First-principles data

compound, space group, case, theory, remark, static εr, measured
AlAgCl3Br, P1, -, r²SCAN, -, 4.8, -
PtRbO6Cl, P312, uniaxially strained by -0.5% along [0001], GGA-PBEsol, -, 9.1, -
LiBSe2, I-42d, 3 GPa, r²SCAN, -, 7.6, -
CuBiCaS3, P2_1/m, -, r²SCAN, -, 32.9, -
Al2Cs2Si3O10, Fdd2, -, r²SCAN, -, 7.1, -
ScSe2, C2/m, -, r²SCAN, -, 17.9, -
8H-SiC, -, -, r2SCAN+D4, -, 9.9, "SiC (α, P63mc): static permittivity = 9.7 (298 K, DC)"
Ga2GeO4F2, Pnma, -, r²SCAN, -, 8.2, -
ilmenite TiNiO3, -, -, RPBE, -, 24.5, static permittivity = 18 (ceramic)
LaOBr, P4/nmm, -, r²SCAN, -, 14.6, "LaOBr (tetragonal layered, P4/nmm): static permittivity = 9 (nanostructure, along c, 300 K, Dirac point shift in dual-gated graphene field-effect devices)"
In2ZnSeS3, Cm, -, GGA-PBEsol, doubtful, 10.5, -
AlGaLa2O6, C2/m, -, r²SCAN, -, 26.9, -
In2BF5, Cm, -, r2SCAN and r2SCAN+rVV10, -, 16.5, -
Ta2AgLaO7, I-4m2, -, r²SCAN, -, 36.1, -
GaAl4P4N, P1, -, GGA-PBEsol, -, 11.8, -
beta-Ge3N4, P6_3/m, 10 GPa, GGA-PBEsol, -, 10.5, Ge3N4 (phase not stated): static permittivity = 6.5 (film)
PtS2, Fd-3m, -, r²SCAN, -, 11.6, -
LaAgTe2, P21/c, -, r2SCAN and r2SCAN+rVV10, -, 19.3, -
PbPdF6, R-3, -, r²SCAN, -, 10.2, -
MgMoO4·H2O, P-1, -, r²SCAN, -, 6.3, -
Ag2Ca2SeTeF2, P4mm, -, GGA-PBEsol, doubtful, 18.1, -
BiRb3Se4, I-43m, -, GGA-PBEsol, doubtful, 9.5, -
Ta2Mn4O9, P-3c1, -, r2SCAN+U and HSE06, -, 16.1, -
MnSb3P6O24, P1, -, r2SCAN+U and HSE06, -, 6.5, -